We ran r2SCAN+rVV10 on C5H4N2O5Pb (space group P2_1/c, No. 14) and found that its distance to the convex hull is 95 meV per atom, its cohesive energy per atom is 5.16 eV/atom, its density is 3.71 g/cm³ and its spin-orbit-corrected formation energy per atom is -0.739 eV/atom. We ran r2SCAN+U+rVV10 on Ga2CrCl8 (space group C2/m, No. 12) and found that its distance to the convex hull is 0.0 meV per atom and its density is 2.75 g/cm³. We ran r²SCAN on hexagonal Y2O2S (space group P-3m1) and found that its distance to the convex hull is 0.0 meV per atom, its cohesive energy per atom is 6.89 eV/atom and its density is 4.89 g/cm³. Experiment gives it a density of 4.9 g/cm³ (Tb-activated phosphor). When SrBi4Si3O13 (space group P6_3, No. 173) is calculated with r²SCAN, the distance to the convex hull is 7 meV per atom, the cohesive energy per atom is 5.24 eV/atom, the density is 6.90 g/cm³ and the spin-orbit-corrected formation energy per atom is -2.197 eV/atom. When GaOBr (space group Pca2_1, No. 29) is calculated with r2SCAN+rVV10, the distance to the convex hull is 5 meV per atom, the cohesive energy per atom is 4.05 eV/atom and the density is 4.35 g/cm³. We ran r²SCAN on K2Hg(BrO3)2(NO3)2 (space group Pnnm, No. 58) and found that its distance to the convex hull is 141 meV per atom, its cohesive energy per atom is 3.07 eV/atom, its density is 3.81 g/cm³ and its spin-orbit-corrected formation energy per atom is -0.512 eV/atom. When CuCdBr4 (space group P2_1/c, No. 14) is calculated with r2SCAN+U+rVV10, the distance to the convex hull is 28 meV per atom and the density is 5.18 g/cm³. We ran r2SCAN+rVV10 on BaZrI6 (space group C2/m, No. 12) and found that its distance to the convex hull is 72 meV per atom, its cohesive energy per atom is 3.49 eV/atom, its density is 4.62 g/cm³ and its spin-orbit-corrected formation energy per atom is -1.360 eV/atom. We ran r2SCAN+rVV10 on PtS2 (space group R-3m, No. 166) and found that its distance to the convex hull is 0.0 meV per atom, its cohesive energy per atom is 4.53 eV/atom, its density is 7.45 g/cm³ and its spin-orbit-corrected formation energy per atom is -0.443 eV/atom. As measured, PtS2 (P-3m1) has a cohesive energy of 4.25 eV per atom (heats of formation), a density of 7.85 g/cm³ (300 K) and a formation enthalpy of -0.38 eV/atom (298 K, thermochemical tables). When Sr6Bi2SbN (space group P2_1/c, No. 14) is calculated with r2SCAN+rVV10, the distance to the convex hull is 116 meV per atom, the cohesive energy per atom is 3.47 eV/atom, the density is 5.10 g/cm³ and the spin-orbit-corrected formation energy per atom is -1.022 eV/atom. When C22H46N6S2 (space group P-1) is calculated with r2SCAN+rVV10, the distance to the convex hull is 94 meV per atom, the cohesive energy per atom is 4.26 eV/atom and the density is 1.25 g/cm³. We ran r2SCAN+rVV10 on Fr2LiBiI6 (space group Fm-3m, No. 225) and found that its distance to the convex hull is 18 meV per atom, its density is 5.49 g/cm³ and its spin-orbit-corrected formation energy per atom is -1.155 eV/atom. We ran r²SCAN on CsRbSbF5 (space group Cmcm, No. 63) and found that its distance to the convex hull is 8 meV per atom, its cohesive energy per atom is 3.87 eV/atom, its density is 4.44 g/cm³ and its spin-orbit-corrected formation energy per atom is -2.820 eV/atom. When C4H10N3O5P (space group P-1, No. 2) is calculated with r2SCAN+rVV10, the distance to the convex hull is 118 meV per atom, the cohesive energy per atom is 4.52 eV/atom and the density is 1.67 g/cm³. We ran r2SCAN+rVV10 on GaCl4 (space group C2/m, No. 12) and found that its distance to the convex hull is 6 meV per atom, its cohesive energy per atom is 2.78 eV/atom and its density is 2.52 g/cm³. When TlIn2PuI6 (space group R3) is calculated with r2SCAN+U, the distance to the convex hull is 28 meV per atom and the density is 5.01 g/cm³.